Computed values

We ran r2SCAN+D4 on Ge1 O6 Sb2 (space group P312, trigonal) and found that its volume is 12 Å³ per atom.

We ran rigid-ion Morse (force field) on tetragonal rutile SnO2 and found that its volume is 12 Å³ per atom. In experiments on it, the volume is 11.91 Å³/atom (diffraction).

We ran GFN1-xTB (tight binding) on ordered MoSe1.75S0.25 (space group R3m, rhombohedral) (remark: doubtful: it relaxed to a cell whose proportions differ from the given one's by over 8%) and found that its volume is 20 Å³ per atom.

We ran DFT (PBEsol) on low quartz (SiO2) ((0001) in-plane biaxial strain of +1%) and found that its volume is 13 Å³ per atom. As measured, unstrained SiO2 (P3221) has a volume of 12.57 Å³/atom (diffraction).

When ordered In0.5Al0.5N (space group R-3m, rhombohedral) is calculated with DFT (LDA), the volume is 10 Å³ per atom.

When Al2 As1 Ga1 Sb2 (space group I-4m2, tetragonal) is calculated with DFT (PBEsol), the volume is 27 Å³ per atom.

We ran DFT (r2SCAN) on Ba1 F6 Th1 (space group Pm-3, cubic) and found that its volume is 13 Å³ per atom.

We ran DFT (r2SCAN) on Cu3 O2 Tl1 (space group P-3m1, trigonal) and found that its volume is 16 Å³ per atom.

When Ac1 Cd1 In1 O4 (space group P4122, tetragonal) is calculated with DFT (r2SCAN), the volume is 16 Å³ per atom.

When Mo1 Ta1 W1 (space group I4mm, tetragonal) is calculated with DFT (PBEsol), the volume is 16 Å³ per atom.

When double perovskite La2FeCrO6 (space group R-3, rhombohedral) is calculated with r2SCAN+rVV10, the volume is 12 Å³ per atom.

When Co3Al4 (space group Cm) is calculated with DFT (PBEsol), the volume is 13 Å³ per atom.

When Co8 Fe14 Ti1 Zr6 (space group Fm-3m, cubic) is calculated with DFT (r2SCAN), the volume is 14 Å³ per atom.

When Ti2InC MAX phase ((0001) in-plane biaxial strain of +2%) is calculated with PET-OMat-S (machine-learned potential), the volume is 16 Å³ per atom.

We ran DFT (r2SCAN) on DyPd3Be2 (space group P6/mmm) and found that its volume is 15 Å³ per atom.

We ran r2SCAN+rVV10 on Au1 Ba1 Gd1 Se3 (space group Cmcm, orthorhombic) and found that its volume is 27 Å³ per atom. Measurements on it find a volume of 26.25 Å³/atom (diffraction).